Computed values

[DFT (r2SCAN)] MnCu (P4/mmm): rigidity modulus = 51 GPa, modulus of elasticity = 134 GPa
[DFT (r2SCAN)] Ta2PtC (R-3m): bulk modulus K = 268 GPa
[r2SCAN+rVV10] C3HAg2N3O3 (C2/c): second-order elastic constant C46 = 15.0 GPa
[DFT (r2SCAN)] CaNi2Si2 (P4/nmm): DOS at the Fermi level = 0.49 per eV per atom
[DFT (r2SCAN)] Na2CdSn (P63/mmc): bulk modulus K = 27 GPa
[r2SCAN+U+rVV10] Cs2VI5Cl (Cm): resistivity–mean free path product along the worst axis = 655 ×10⁻¹⁶ Ω m², transport spin polarization = 81 %
[DFT (PBEsol)] InAl2N3 (P-3m1), at 6 GPa: lowest ω_opt(Γ) (< 0 if imaginary) = 162.8 cm-1, κ_l,avg (300 K) = 18.91 W/m-K, lattice contribution to the thermal conductivity normal to the c axis at 300 K = 20.33 W/m-K, lattice thermal conductivity in the c direction at 300 K = 16.06 W/m-K, average κ_L at 300 K (isotopically pure) = 18.93 W/m-K
[DFT (r2SCAN)] MnCoPt3 (Cmcm): avg. Bader vol. (Mn) = 9.6 Å3, avg. Bader vol. (Co) = 10.4 Å3, avg. Bader vol. (Pt) = 17.2 Å3
[DFT (r2SCAN)] Sc2HfFe (Cmcm): Sc-site V_zz = -1.04 ×10²¹ V/m², asymmetry parameter η of the Sc EFG tensor = 0.35, absolute value of the nuclear quadrupole coupling constant of scandium = 5.55 MHz, maximum scandium nuclear quadrupole resonance (NQR) frequency = 1.17 MHz, Hf-site V_zz = -16.8 ×10²¹ V/m², asymmetry parameter η of the Hf EFG tensor = 0.66
[DFT (r2SCAN)] MnPt7 (Fm-3m), (100)-oriented surface, outermost layer 4 Pt, subsurface MnPt3: work function Φ = 5.61 eV
[DFT (r2SCAN)] K2LiAlP2 (Ibam), (101)-oriented surface, outermost layer KP, subsurface LiAl, from the bulk band edges: E_vac − E_CBM = 1.27 eV
[DFT (r2SCAN)] Ba2Cu5F14 (C2/c): rigidity modulus = 14.9 GPa, modulus of elasticity = 41.3 GPa, ν = 0.39, density = 5.14 g/cm3, bulk modulus of elasticity = 59.6 GPa, universal anisotropic index = 6.0
[DFT (r2SCAN)] KSbF6 (Fm-3m): rigidity modulus = 5 GPa, modulus of elasticity = 14 GPa
[DFT (PBEsol)] HfNbCu2Si4 (P4mm): lowest ω_opt(Γ) (< 0 if imaginary) = 125.9 cm-1, phonon-induced electrical resistivity parallel to the basal plane at 300 K = 15.12 micro-ohm cm, 300 K lattice-scattering resistivity along c = 62.98 micro-ohm cm, electron-phonon coupling parameter = 0.180, 300 K electron mean free path = 16.76 nm
[r2SCAN+rVV10] tetragonal MnPt(001)/tetragonal Ag2ZnSnS4(001) (remark: this method failed a lab check: work of separation): work of separation per unit area = 2.06 J/m2
[hybrid DFT (HSE06)] ScHf2P (Cmcm): DOS near E_F (about ±0.4 eV) = 0.609 states/eV per atom
[r2SCAN+rVV10] Cs5TlBr6 (C2/m): V/N = 45.0 Å³/atom
[DFT (r2SCAN)] Y3Mg3Pd2Al (P-62m): hyperbolic spectral bandwidth Δ(ħω) = 0.00 eV, average interband dielectric loss factor ε″ over the 800–2500 nm band = 38
[DFT (r2SCAN)] film of Zr on Ge(110): interface energy per unit area = -1.68 J/m2
[r2SCAN+rVV10 with HSE06 band edges] monoclinic As2Te3(100) with a hexagonal Co(10-10) overlayer (remark: this method failed a lab check: a barrier's change between two metals on one substrate): n-type Schottky barrier = 0.199 eV, p-type Schottky barrier = 0.466 eV
[DFT (r2SCAN)] Mg2Rh5GeP2 (P4/mbm): Mg-site V_zz = 1.14 ×10²¹ V/m², asymmetry parameter η of the Mg EFG tensor = 0.58, absolute value of the nuclear quadrupole coupling constant of magnesium = 5.48 MHz, maximum magnesium nuclear quadrupole resonance (NQR) frequency = 1.55 MHz, Ge-site V_zz = -1.73 ×10²¹ V/m², asymmetry parameter η of the Ge EFG tensor = 0.00
[DFT (r2SCAN)] pre-perovskite PbTiO3: a-axis lattice constant = 12.47 Å, c = 3.790 Å, density = 6.832 g/cm3, mean nearest-neighbor separation = 1.919 Å, d_min(O–first shell) = 1.774 Å, distance from O to its farthest first-shell neighbor = 1.957 Å [measured: a = 12.385, c = 3.82 Å (293 K, diffraction); PbTiO3 (P4mm): density = 7.9 g/cm³ (single crystal)]
[r2SCAN+rVV10] VPtTe4 (P-3m1): calculated electronic band gap = 0.00 eV
[DFT (r2SCAN)] YP3O9 (P21/m) (remark: without LO-TO splitting): top zone-centre optical mode = 1348 cm-1